Computed values

orthorhombic AsP (Cmc2_1, no. 36) was studied in HSE06, where its calculated smallest direct gap equals 0.53 eV. In experiments on P0.5As0.5 (alloy, Cmce), the band gap is 0.26 eV (absorption edge from polarised infrared reflection).
tetragonal SrRh2Ge2 (I4/mmm, no. 139) was studied in PBE, where its atomic volume equals 20 A^3/atom.
The (01-12) surface of HgSnF6 (R-3) was studied in rev-vdW-DF2, where its surface IP equals 9.6 eV.
BAlN2 (P3m1) was studied in PBE, where its conduction-band effective mass equals 0.50 m₀.
rhombohedral YOF (R-3m, no. 166) (under 2.5 GPa) was studied in HSE06, where its calculated E_g^dir equals 6.776 eV. In the lab, YOF (R-3m) at ambient pressure shows a band gap of 7.2 eV (powder).
cubic diamond (C) ((001) biaxial strain, ε = -2%) was studied in Tersoff (force field), where its E(ε) − E(0) equals 17.48 meV per atom and its ⟨σ_∥⟩ (tension positive) equals -25.61 GPa.
Mn3As2 (F-43m) (transition: Néel) was studied in r2SCAN linear response, where its Weiss temperature from linear-response exchange parameters equals -1892 K.
orthorhombic ZrAl6 (Cmmm, no. 65) was studied in PBEsol, where its total magnetic moment per atom equals 0.0 μB per atom.
Within r2SCAN, trigonal Li8Fe2Pd9 (P-3m1, no. 164) is found to have an atomic volume of 14 A^3/atom.
Within r2SCAN, hexagonal MoCoPd6 (P6_3/mmc, no. 194) is found to have a formation energy of 0.0 eV atom⁻¹.
Within r2SCAN+rVV10, tetragonal LiTlTe (P4/nmm, no. 129) is found to have an atomic volume of 28 A^3/atom.
Within PBE, fluorite-type ScH2 (Fm-3m, no. 225) is found to have an atomic volume of 9 A^3/atom. Experimentally, ScH2 (Fm-3m) has a volume of 9.12 Å³/atom (diffraction).
Within PBE, CdTe (under 4 GPa) is found to have an atomic volume of 33 A^3/atom. Measurements on CdTe (F-43m) at ambient pressure find a volume of 34.01 Å³/atom (diffraction).
Within r2SCAN+rVV10, triclinic Tl2GeS3 (P-1, no. 2) is found to have a formation energy of -0.5 eV atom⁻¹.
Rb3LiBe2F8 (P-3m1) was studied in r2SCAN, where its theoretical density equals 3.62 g/cc, its energy relative to competing phases equals 20 meV per atom and its cohesive energy per atom equals 4.62 eV atom⁻¹.
hexagonal NbB2 was studied in PET-OMat-S (machine-learned potential), where its atomic volume equals 9 A^3/atom.
Within r2SCAN+rVV10, monoclinic Ca5MgP4 (Pm, no. 6) is found to have an ε_s of 15.
cubic Zr2PtZn (Fm-3m, no. 225) was studied in r2SCAN, from the optical spectrum, where its ω_p,intra equals 4.75 eV.
Within r2SCAN, LuCu5S4 (P2/c) is found to have a theoretical density of 6.24 g/cc and a cohesive energy per atom of 4.29 eV atom⁻¹. Experiment gives LuCu5S4 (hexagonal Cu5RTe4 type) a density of 5.77 g/cm³ (direct density measurement).
Within r2SCAN+rVV10, Ti3Sn2O8 (R-3m) is found to have a theoretical density of 4.33 g/cc, an energy relative to competing phases of 86 meV per atom and a cohesive energy per atom of 6.13 eV atom⁻¹.
Within PET-OMat-S (machine-learned potential), orthorhombic NbTiSi4 (F222, no. 22) is found to have a bulk elastic modulus of 157 GPa.
rutile SnO2 (P4_2/mnm, no. 136) ((001) biaxial strain, ε = -4.5%) was studied in HSE06@PBE, where its calculated band-gap energy equals 3.2 eV. Measurements on unstrained SnO2 (rutile, P42/mnm) find a band gap of 3.8 eV (powder, UV-vis-NIR diffuse reflectance).
Within PBE+D3, a substitutional Sn impurity at the Ge site (Sn_Ge) (next to 1 Ge and 3 Si) in trigonal ordered Ge1.5Si1.5C (P3m1, no. 156) (1/12 substitution) (remark: doubtful: it includes the strain energy of another functional's geometry) is found to have a substitution energy E_sub of 1.3 eV.
Within PBEsol, hexagonal Hf2CN (P-6m2, no. 187) is found to have a calculated band-gap energy of 0.0 eV.